Computed values

r2SCAN gives Ca4Cu (space group C2/m) a bulk modulus B0 of 21 GPa.
r2SCAN predicts that Y2GaAl3 (space group No. 25) has a plasma frequency of 4.68 eV, a vF,rms of 6.87 ×10⁵ m/s, a bulk resistivity × electron mean free path of 16.2 ×10⁻¹⁶ Ω m², a minimum plasma frequency of 4.04 eV, a largest principal plasma frequency of 5.65 eV and a ρλ along the most favorable axis of 11.7 ×10⁻¹⁶ Ω m².
r2SCAN+rVV10 gives CrH2C4PO4 (space group No. 64) a convex hull distance ΔE_hull of 687 meV atom⁻¹, a cohesive energy Ec of 5.12 eV per atom and a density ρ of 2.01 g/cm^3.
HSE06 gives CaV2O6 (space group No. 12) an ε∞ of 3.50, a refractive index of 1.87, a birefringence magnitude of 0.175, a sub-gap reflectivity R of 0.092 and an electronic polarizability volume of 13.8 Å³ per formula unit.
r2SCAN gives Na3SnSi3O9F (space group C2/m) an O 2p orbital occupancy per atom of 5.2, a VBM-referenced center of mass of the occupied O 2p partial DOS of -2.34 eV, a F 2p orbital occupancy per atom of 5.8 and a VBM-referenced center of mass of the occupied F 2p partial DOS of -1.25 eV.
HSE06 gives MgZnSnO4 (space group Imma) a calculated direct band gap of 3.98 eV, a calculated Eg^SOC of 3.98 eV, a density ρ of 5.63 g/cm^3 and an E_hull (compound itself excluded from the hull) of -10 meV atom⁻¹.
r2SCAN+rVV10 predicts that RbSrSbS4 (space group P21/m) has a convex hull distance ΔE_hull of 14 meV atom⁻¹, a cohesive energy Ec of 3.77 eV per atom, a density ρ of 3.38 g/cm^3 and a ΔHf (incl. SOC) of -1.211 eV per atom.
rev-vdW-DF2 gives RuBi2AlO6 (space group No. 148) a net magnetization of 0.10 μ_B/atom.
r2SCAN predicts that HoMoO4F (space group No. 14) (temperature: 600 K) has a κL ∥ a (within one 100 nm grain) of 1.4 W/(m K), a single-grain lattice thermal conductivity κl (b axis, 100 nm grain) of 1.2 W/(m K) and a single-grain lattice thermal conductivity κl (c axis, 100 nm grain) of 1.5 W/(m K).
r2SCAN gives Zr5Fe4Ag (space group No. 123) a Re εr at 633 nm wavelength of 2.0 and an optical dielectric constant (imaginary part, 633 nm) of 20.
r2SCAN+rVV10 with HSE06 band edges gives a vacant In site in CuAu-I InAlAs2 an unpaired-electron count n_unp at a net charge of -1 of 2, an unpaired-electron count n_unp at a net charge of -2 of 1 and an unpaired-electron count n_unp at a net charge of -3 of 0.00.
r2SCAN+rVV10 predicts that monoclinic Ba2ZnO3(001) with a cubic BeSe(110) overlayer has an ideal work of separation (W_sep) of 1.40 J/m^2, a minimum interfacial distance of 1.47 Å and an interfacial dipole of 2.43 eV.
PBEsol gives Zr3C2 (space group No. 164) (remark: without LO-TO splitting) a top zone-centre optical mode of 575 1/cm.
r2SCAN+rVV10 gives R-3m PtCoO2(0001) on I41md NbP(001) a minimum interfacial distance of 2.54 Å.
r2SCAN predicts that Li3Mg2ReO6 (space group No. 12) has a size of the Re NMR quadrupolar coupling CQ of 846 MHz and a position of the highest-frequency peak in the rhenium NQR spectrum of 245 MHz.
r2SCAN+rVV10 predicts that Rb4PdAs2S8 (space group No. 2) has a stiffness coefficient c11 of 33.5 GPa, a stiffness coefficient c12 of 9.3 GPa, a stiffness coefficient c13 of 5.8 GPa, a stiffness coefficient c22 of 31.2 GPa, a stiffness coefficient c23 of 11.6 GPa and a stiffness coefficient c33 of 36.8 GPa.
r2SCAN predicts that Zn2Ga2S5 (space group No. 1) has a calculated VBM–CBM gap of 2.18 eV.
r2SCAN predicts that the (100) BaIn2O4 surface (space group No. 14) (terminated by O over BaIn, from the bulk band edges) has a surface ionization potential of 5.43 eV.
MVS gives Ni7CuN2 (space group No. 123) (in the unit cell of Mn7CuN2) a net magnetization of 0.38 μ_B/atom.
r2SCAN+rVV10 with HSE06 band edges predicts that a vacant O site in CsAgO (space group No. 139) (remark: further charges may be stable) has a charge-state transition level (+/0) referenced to the VBM of 0.69 eV and a charge-state transition level (+/0) under the CBM of 2.06 eV.
PBE+D3 predicts that AgVO2(IO3)2 (space group No. 56) has a calculated VBM–CBM gap of 1.22 eV.
Measurements on Ag7TaS6 (Pc) find a volume of 20.77 Å³/atom (diffraction). r2SCAN gives argyrodite-type Ag7TaS6 (space group No. 7) a V/N of 21.4 Å3/atom.
rVV10 predicts that Co2AlSi (space group No. 225) (FM spin arrangement) has a c44 of 122.7 GPa, a maximum local spin moment of 0.627 Bohr magnetons, a νH of 0.283, a polycrystalline longitudinal sound velocity of 7.240 km/s, an isotropic aggregate VS of 3.982 km/s and a Debye temperature ΘD from the average sound velocity of 591.0 K.
r2SCAN+rVV10 predicts that Sr4YTe5 (space group No. 87) has a V/N of 34.9 Å3/atom.